| compound | space group | system | theory | remark | V/N [Å³ per atom] | experiment |
|---|---|---|---|---|---|---|
| SiTeS | C2/m, no. 12 | - | r2SCANh | - | 33.1 | - |
| Mn3FeAl4 intermetallic | P4/mmm, no. 123 | +3% biaxial strain in the (110) plane | r²SCAN | doubtful: the cell isn't fully relaxed | 13.3 | - |
| FeBi2 intermetallic | I4/mcm, no. 140 | - | r²SCAN | - | 23.9 | - |
| stage-1 RbC8 | - | - | GGA-PBEsol | - | 13.2 | - |
| Sc4BC | P-4m2, no. 115 | 2 + 2 superlattice | GGA-PBEsol | - | 18.3 | - |
| BiNiO4 (bismuth nickel oxide) | I41md, no. 109 | - | r2SCAN+U | - | 11.7 | - |
| SrMnF5 (strontium manganese fluoride) | C2/c, no. 15 | - | r2SCAN+U | - | 16.1 | - |
| Cr0.125Mg0.875O | Fm-3m, no. 225 | disordered solid solution | r²SCAN | - | 9.5 | - |
| RbCuTiSeS2 | P21/m, no. 11 | - | r²SCAN | - | 23.0 | - |
| RbCdBiI6 (rubidium cadmium bismuth iodide) | P312, no. 149 | at 3 GPa | HSE | - | 40.3 | - |
| HfFe5 intermetallic | F-43m, no. 216 | - | PET-OMat-S (machine-learned potential) | - | 12.9 | - |
| Zn3In2Se6 (zinc indium selenide) | R3, no. 146 | - | r2SCAN+rVV10 | - | 25.2 | - |
| Zr6RhSn | Pm-3 | - | r²SCAN | - | 21.1 | - |
| AgPbI3 (silver lead iodide) | Cmcm, no. 63 | - | GGA-PBEsol | - | 34.6 | - |
| MgFe3(P2O7)2 | P21/c, no. 14 | - | r2SCAN+U | - | 10.9 | - |
| Zr3Si (zirconium silicide) | I4/mmm, no. 139 | - | r²SCAN | - | 20.3 | - |
| RhSiSb | P4/nmm | - | r2SCAN+rVV10 | - | 17.5 | - |
| Hg2SeS | P3121 | - | r2SCAN+rVV10 | - | 25.0 | - |
| CaMgGa4 | P6/mmm | - | r²SCAN | - | 19.8 | - |
| Be4Si2O7(OH)2 | Cmc21, no. 36 | - | MS2 | - | 8.9 | volume = 8.94 Å³/atom (diffraction) |
| Cu2SnS3 (copper tin sulfide) | Imm2, no. 44 | at 6 GPa | GGA-PBEsol | - | 18.3 | Cu2SnS3 (Cc) at ambient pressure: volume = 20.06 Å³/atom (293 K, diffraction) |
| Ni9Pt intermetallic | P4/mmm, no. 123 | - | r²SCAN | - | 11.1 | - |
| Bi10Se3 | R-3m | - | r2SCAN+rVV10 | - | 32.8 | - |
| HfZr2PbO8 (hafnium zirconium lead oxide) | I-42m, no. 121 | at 10 GPa | r2SCAN+rVV10 | - | 11.0 | - |